Computed values

crystal  symmetry  system  theory  remark  result  expt.
C9H11N3O2  Cc  -  r2SCAN  -  r2SCAN band gap before spin-orbit correction 2.94 eV  -
CoMgP2O7  P-1  -  r2SCAN+U  -  highest spin moment in any atom-centred sphere 2.57 Bohr magnetons  -
AgAu3La2  Pmm2  -  r2SCAN  -  density 11.05 g/cm^3; mean nearest-neighbour distance 2.912 Å; length of lattice vector a 3.749 Å; unit-cell edge length b 4.730 Å; cell length c 8.275 Å; average nearest-neighbor distance at the 3-coordinate Ag site 2.720 Å  -
IrAg2NaCl8  P2/m  recoil-free γ-ray resonance absorption by iridium-193  r2SCAN+rVV10  -  δ(Ir) relative to metallic Ir -1.28 mm/s  -
VZrO4  P2_1/c  -  r2SCAN+U  -  calculated band-gap energy 0.8 eV  -
TlPdLa  P-62m  -  r2SCAN  -  electron occupation of the 5d subshell per lanthanum atom 2.1; DOS-weighted average of E − EF over occupied La 5d states -2.18 eV; electron occupation of the 4f subshell per lanthanum atom 0.2; DOS-weighted average of E − EF over occupied La 4f states -1.64 eV; electron occupation of the 4d subshell per palladium atom 9.3; DOS-weighted average of E − EF over occupied Pd 4d states -3.10 eV  -
HfSn2SiO8  I-4m2  neutral Si vacancy, 48-atom cell, from the pure elements  HSE06  doubtful: it includes the strain energy of another functional's geometry  defect formation enthalpy ΔHf 13.5 eV  -
InN  F-43m  nitrogen-site vacancy  HSE06  -  (0/+) level relative to the valence band maximum 0.47 eV; (0/+) level's depth below the conduction band minimum 0.00 eV  -
tetragonal YSi2  -  -  r2SCAN+D3(BJ)  -  mean density of states in a window of roughly ±0.2 eV centred on EF 0.402 states/eV per atom  -
AlZnAsS  R3m  n-type conduction  r2SCAN+SOC  -  max. power factor/τ (Seebeck magnitude ≥ 100 μV/K, T = 300 K) 1.8 ×10¹⁰ W/(m K² s); max. power factor/τ (Seebeck magnitude ≥ 100 μV/K, T = 600 K) 5.0 ×10¹⁰ W/(m K² s)  -
Ir2CaSiAs  P4/nmm  -  r2SCAN  -  real part of the relative permittivity at 633 nm -1.1; imaginary part of the relative permittivity at 633 nm 21  -
RbBa2NpS5  Immm  -  r2SCAN+rVV10  -  energy above the ground-state hull 81 meV per atom; crystal binding energy relative to isolated atoms 4.77 eV per atom; density 4.42 g/cm^3; DFT+SOC formation energy -1.936 eV per atom  -
TaMn5Al4  P4/mmm  -  r2SCAN  -  magnetization M 0.0 μ_B/atom  -
Rb3La3PaS8  R-3m  -  r2SCAN+rVV10  -  Pa–S nearest-neighbor distance 2.75 Å; La–S nearest-neighbor distance 2.89 Å; Rb–S nearest-neighbor distance 3.37 Å  -
ZrPtGe  P63mc  (11-20) surface, 4.3 Å film  HSE06  doubtful: it includes the strain energy of another functional's geometry  specific surface energy 1.8 J m⁻²  -
Ba2Si5N8  Pmn2_1  -  DD-RSH-CAM with spin-orbit coupling  -  calculated difference between the lowest direct and fundamental band gaps (E_dir − Eg) in DD-RSH-CAM 0.00 eV  -
BaSbTe3  P212121  -  r2SCAN+rVV10  -  average QTAIM atomic volume of Ba 27.5 Å³; average QTAIM atomic volume of Sb 27.2 Å³; average QTAIM atomic volume of Te 41.0 Å³  -
Sn2Ga3In2  P-1  -  r2SCAN  -  E_form 0.1 eV per atom  -
ZnCd7Te8  P3m1  chlorine substitutional on tellurium (site 3 of 8), substituted fraction x = 1/24  PBEsol  -  calculated maximum gap around the Fermi energy 0.467 eV; calculated highest occupied to lowest unoccupied eigenvalue gap 0.000 eV  -
Pd  Fm-3m  under uniaxial strain of +1.2% in the [110] direction  AM05  -  volume 15 Å3/atom  unstrained Pd (Fm-3m): volume 14.75 Å³/atom (diffraction)
Ir3TiO8  R-3  chlorine substitutional on oxygen (next to 3 Ir), substituted fraction x = 1/16  PBEsol  -  substitutional energy 2.8 eV  -
V2IrC  R3m  (11-20) surface, 5.6 Å film  r2SCAN  -  mean nearest-neighbour distance 2.074 Å; z_max − z_min of the slab's atomic positions 4.452 Å; smallest interatomic separation 1.941 Å  -
Ru2Ho3Ge3  Cmcm  -  r2SCAN  -  interband contribution to ε2 at 0.5 eV 18; interband contribution to ε2 at 0.75 eV 26; interband contribution to ε2 at 1 eV 31; interband contribution to ε2 at 1.25 eV 27; interband contribution to ε2 at 1.5 eV 22; interband contribution to ε2 at 2 eV 14  -
SnGa3Ni4La2  P-4m2  -  r2SCAN  -  real part of the relative permittivity at 633 nm -6.2; imaginary part of the relative permittivity at 633 nm 15  -